DFT results

Measurements on BP (F-43m) find a smallest direct gap of 4.25 eV (film, photo- and electroreflectance). wurtzite BP (+1% uniaxial strain along [11-20]) was studied in DFT-HSE06, where its calculated smallest valence-to-conduction band gap at the same k-point equals 3.522 eV. Within r2SCAN+rVV10 with HSE06 band edges, a selenium-on-zinc antisite in ordered Cd₀.₅Zn₀.₅Se (Cm) (site 2a at 0.75 0 0.24, in the growth that favours it most) (remark: further charges may be stable) is found to have a formation energy for E_F in the middle of the band gap of 1.74 eV. Within DFT-HSE06, BiGaO₃ (Cm) (at 12 GPa) (remark: doubtful: the cell may not be fully relaxed) is found to have a calculated smallest valence-to-conduction band gap at the same k-point of 3.742 eV. CsTiWO₄(AsO₄) (P3) (temperature: 300) was studied in DFT-HSE06, where its lattice thermal conductivity along the c axis at room temperature (BTE, HSE06) equals 0.41 W/(m K). Fe₅(PO₄)₄ (P1̄) was studied in r2SCAN+U, where its highest spin moment in any atom-centred sphere equals 4.01 μB. TlBi₂O₄Br (P4/mmm) was studied in DFT-r2SCAN, where its density-of-states mass of conduction electrons equals 0.32 m0, its conduction band effective density of states N_c at room temperature equals 4.5e+18 cm⁻³, its energy separation between the two lowest conduction bands equals 0.53 eV, its hole eff. mass equals 1.1 m0, its m_dh* equals 1.9 m0 and its effective density of states for holes at room temperature equals 6.6e+19 cm⁻³. BaEuVO₄ (C2) was studied in r2SCAN+U, where its d_NN(V–O) equals 1.88 Å, its d_NN(Eu–O) equals 2.52 Å and its d_NN(Ba–O) equals 2.53 Å. CaSc₂Ti₂Rh₅ (P4/mmm) was studied in DFT-r2SCAN, where its magnetization M equals 0.00 μB/atom. Holes in SrLaAgSeS2 (Cmcm) was studied in HSE06 with spin–orbit coupling, where its Seebeck coefficient at room temperature and a carrier concentration of 1e+18 cm⁻³ equals 528 μV K⁻¹, its Seebeck coefficient at room temperature and a carrier concentration of 1e+19 cm⁻³ equals 334 μV K⁻¹, its Seebeck coefficient at room temperature and a carrier concentration of 1e+20 cm⁻³ equals 168 μV K⁻¹ and its Seebeck coefficient at room temperature and a carrier concentration of 1e+21 cm⁻³ equals 59 μV K⁻¹. amorphous Sn30Ga27Zn23In20 oxide was studied in DFT-r2SCAN (remark: a learned potential made the glass), where its zero-frequency dielectric constant equals 13.245. Within DFT-r2SCAN, a Zr₃Ru₄Sb(0001) slab (R3̄m) (top layer a half layer of Sb, then Ru) is found to have a sphere-integrated magnetic moment of the topmost ruthenium atoms of 0.00 μB. Within DFT-r2SCAN, LaIr₂Al₅ (Immm) is found to have a d_NN(Ir–Al) of 2.37 Å and a d_NN(La–Ir) of 3.30 Å. amorphous (SiO₂)₀.₅₇₁(B₂O₃)₀.₂₄₃(Al₂O₃)₀.₁₈₆ was studied in r2SCAN with HSE06's shift (remark: a learned potential made the glass), where its calculated Tauc gap equals 7.060 eV and its refractive index at 633 nm equals 1.468. an orthorhombic SrPbO₃(010) slab (top layer O, then Pb, from the bulk band edges) was studied in DFT-r2SCAN, where its valence band maximum below the vacuum level equals 6.21 eV. Within r2SCAN+rVV10, C₂₀H₂₀N₂NiO₁₀ (P1̄) is found to have a saturation magnetisation μ_0M_s of 0.049 T. Sr₄MnF₁₀ (I4/m) was studied in r2SCAN+U, where its electron effective mass in the ab plane equals 0.56 m0 and its effective electron mass in the c direction equals 0.55 m0. MnPtAu2 (I4/mmm) was studied in DFT-r2SCAN, where its manganese electric field gradient (V_zz) equals -0.46 ×10²¹ V/m², its EFG asymmetry parameter η at the Mn site equals 0.00, its unsigned quadrupole coupling constant (QCC) of Mn equals 3.66 MHz and its highest nuclear quadrupole resonance frequency of manganese equals 1.10 MHz. ordered Mg₀.₇₅Cd₀.₂₅Te₀.₂₅S₀.₇₅ (R3m) (+1% uniaxial strain along [11-20]) was studied in DFT-r2SCAN, where its lowest optical phonon frequency at Γ (imaginary shown as negative) equals 64.63 cm-1, its mean high-frequency relative permittivity equals 4.550 and its static refractive index n(0) averaged over directions equals 2.133. Within DFT-r2SCAN, Lu₁₅AgBi₁₆O₄₈ (P1) is found to have a density of 9.24 g/cm³, an energy relative to competing phases of 53 meV per atom and a cohesion energy of 5.41 eV per atom. CaAl12O19 (P63mc) was studied in DFT-r2SCAN, where its average on-site force constant of Ca equals 60 N/m, its average on-site force constant of Al equals 371 N/m and its average on-site force constant of O equals 297 N/m. Ca₂RuO₄ (Cmce) (at 16 GPa) was studied in PBEsol+DMFT, where its largest paramagnetic-state d-shell local moment at long times equals 1.022 μB, its maximum instantaneous local moment of a d shell equals 1.763 μB and its QP mass enhancement equals 2.607. a double perovskite Sr₂NdBiO₆(113̄) slab (top layer O (out of 3 O), then 2 O (out of 3 O) and O, from the bulk band edges) was studied in DFT-HSE06 (remark: 4f levels left out), where its E_vac − E_CBM equals 3.12 eV. TiTa3C4 (Pm-3m) was studied in DFT-r2SCAN, where its maximum phonon frequency equals 720 cm-1, its mean phonon frequency equals 389 cm-1, its Debye characteristic temperature from the first moment of the phonon spectrum equals 746 K, its largest gap in the vibrational density of states (VDOS) equals 241 cm-1, its zero-point energy equals 72.3 meV per atom and its isochoric specific heat capacity (298 K) equals 0.227 J/(g K). Within DFT-r2SCAN, Rb₂SrP₂O₆ (C2/m) (at 300 K) is found to have a size of cubic forces relative to harmonic forces in per cent for classical thermal motion of 15.